Simulation summary

Ge4SO7 in R3, No. 146 by r2SCAN (remark: doubtful: it includes the strain energy of another functional's geometry) -> formation energy -1.22 eV/atom
Zn3MoO6 in R3, No. 146, -2% biaxial strain in the (0001) plane by PBEsol (remark: without LO-TO splitting) -> highest zone-center phonon 788 cm-1
Ba2Zn3In2 in C2/m, No. 12 by r2SCAN -> states at the Fermi level per eV per atom of its element (Ba 5d) 1.07, states at the Fermi level per eV per atom of its element (Zn 3d) 0.009, states at the Fermi level per eV per atom of its element (In 5s) 0.051, states at the Fermi level per eV per atom of its element (In 5p) 0.70
CaIrCl6 in C2/m, No. 12 by r²SCAN+rVV10 shifted to the HSE06 gap -> refractive index at 589 nm (along b) 1.92, refractive index at 589 nm (nearly perpendicular to the ab plane) 2.02, refractive index at 589 nm (at 3° from a) 2.27
ferroelectric orthorhombic HfO2(110)/tetragonal BaTiO3(110) heterostructure by r²SCAN+rVV10 with HSE06 band edges -> valence offset (film less substrate) -0.03 eV, conduction offset (film less substrate) 2.73 eV
non-crystalline Co59Ni22Hf19 (at.%) by r2SCAN (remark: a learned potential made the glass; some cells are partly ordered) -> density 10.7 g/cm³
Ba4SbTe2I in I4/mmm, No. 139 by SG4 -> formation energy -1.57 eV/atom
B27 TiSi, +1.6% biaxial strain in the (100) plane by PET-MAD-S 1.6 (machine-learned potential) -> lowest optical phonon at the zone centre (negative if imaginary) 160.1 cm⁻¹
K2PaNpS4 in P2/m, No. 10 by r²SCAN+rVV10 -> states at Fermi level with spin-orbit coupling 0.37 per eV per atom
Hf5Te4 in I4/m, No. 87 by G₀W₀@r²SCAN -> lifetime of electrons at 2 eV by G0W0 6.7 fs, inelastic mean free path of electrons at 2 eV by G0W0 2.2 nm, inelastic mean free path of electrons at 5 eV by G0W0 0.5 nm, lifetime of holes at 2 eV by G0W0 4.3 fs, inelastic mean free path of holes at 2 eV by G0W0 1.2 nm
TlCrTiCl6 in C2/c, No. 15 by r²SCAN+U+rVV10 -> energy above hull 28 meV/atom, density 3.47 g/cm³, formation energy with spin-orbit coupling -1.518 eV/atom
TlMnPuSe3 in Cmcm, No. 63 by r²SCAN+rVV10 shifted to the HSE06 gap -> calculated onset above band gap 0.15 eV, onset of direct absorption at 10 per μm 3.49 eV, direct absorption at 589 nm 0.00 per μm, efficiency of an ideal solar cell 0.5 μm thick by direct absorption 9.9 %
CsSrP in P4/nmm by r²SCAN+rVV10 shifted to the HSE06 gap -> refractive index at 589 nm (across c) 2.71, refractive index at 589 nm (along c) 2.70
Bi4Se3S3 in Pmc2_1, No. 26, fluorine at the selenium position, site 2a at 0 0.05 0.71, in the growth that favours it most by r²SCAN+rVV10 with HSE06 band edges (remark: further charges may be stable) -> formation energy with Fermi level in mid gap 0.21 eV
TiMn6Si6 in P6/mmm, No. 191 by r2SCAN -> field gradient Vzz (Ti) -0.84 ×10²¹ V/m², field gradient's asymmetry (Ti) 0.00, quadrupole coupling size (Ti) 5.00 MHz, highest NQR line (Ti) 1.07 MHz, field gradient Vzz (Mn) -6.75 ×10²¹ V/m², field gradient's asymmetry (Mn) 0.34
CrBS3 in R-3c by r²SCAN+rVV10 -> density 3.30 g/cm³, energy above competing phases 85 meV/atom, cohesive energy 4.53 eV/atom
SrTiO3/KNbO3 heterostructure, strained to KTaO3 (001) by a dielectric-dependent hybrid with spin–orbit coupling -> hole barrier from the first layer into the second 0.210 eV, calculated first layer's gap 3.371 eV, calculated second layer's gap 2.902 eV
Cs4Mg3H10 in Cmce, No. 64, terbium at the magnesium position, site 8f at 0 0.12 0.84 by r²SCAN with HSE06 band edges -> zero phonon line (hole capture at charge 0) 2.99 eV, relaxation energy (hole capture at charge 0) 0.65 eV, mean phonon energy (hole capture at charge 0) 95 meV, classical barrier to nonradiative capture (hole capture at charge 0) 2.12 eV, emission peak if radiative (hole capture at charge 0) 2.35 eV, emission width at 300 K (hole capture at charge 0) 0.60 eV
C, hydrogen hopping between interstitial positions, diamond-cubic, q = -1 by HSE06 -> migration barrier (in all three dimensions) 2.48 eV
WPd4Pt in P2/m, No. 10 by r2SCAN -> absorption of a small sphere in water (400 to 700 nm) 10 μm²/μm³, absorption of a small sphere in water (700 to 1350 nm) 2.8 μm²/μm³
Ru2Co7Ni in P3m1, No. 156, at 20 GPa by PBEsol -> magnetic moment 0.94 μB/atom
monoclinic Cu3SbS3 by r2SCAN -> electron density of states mass 2.8 m_e, effective density of conduction states at 300 K 1.2e+20 per cm³, distance to the next conduction band 0.00 eV, hole mass 0.91 m_e, hole density of states mass 1.0 m_e, effective density of valence states at 300 K 2.5e+19 per cm³
Sr2CaPbTe4 in P2/m, No. 10, +1.5% uniaxial strain along [001], other dimensions held by PBEsol -> lowest optical phonon at the zone centre (negative if imaginary) 39.90 cm⁻¹, mean electronic relative permittivity 8.103, long-wavelength refractive index (mean over directions) 2.847
BaB6 in Pm-3m, No. 221 by r²SCANh -> bulk modulus 151 GPa
Cd2Si2As3P in C2, No. 5 by r2SCAN (remark: signs depend on the cell's orientation) -> piezoelectric strain coefficient (d34) -1.0 pC/N, piezoelectric strain coefficient (d36) -2.4 pC/N
Na2AuNpO6 in C2/m by r2SCAN -> hole mass (along b) 1.4 m_e, hole mass (along c) 1.4 m_e
InSnBi in Pnma, No. 62 by revTPSS -> density of states within about 0.4 eV of the Fermi level 0.535 states/eV per atom
C10H10FeN4O10 in P-1, No. 2, at 4.5 GPa by HSE06 -> largest spin moment on one atom 3.593 μB
SrAu2 in Fd-3m, No. 227 by revTPSS -> volume 22.5 Å³/atom [measured: SrAu2 (Imma): volume = 24.15 Å³/atom (diffraction)]
CsKNaAs in P-3m1, No. 164 by r²SCAN+rVV10 -> mean Bader basin volume (Cs) 42.4 Å³, mean Bader basin volume (K) 24.6 Å³, mean Bader basin volume (Na) 13.4 Å³, mean Bader basin volume (As) 60.4 Å³
TiPt2Zn2Ga in Pmc2_1, No. 26 by r2SCAN -> wavelength (dip in reflectance) 610 nm, reflectance (dip in reflectance) 50 %
double perovskite Sm2MgIrO6 by r2SCAN -> mean Bader charge (Sm) 2.20 e, mean Bader charge (Mg) 1.75 e, mean Bader charge (Ir) 1.69 e, mean Bader charge (O) -1.31 e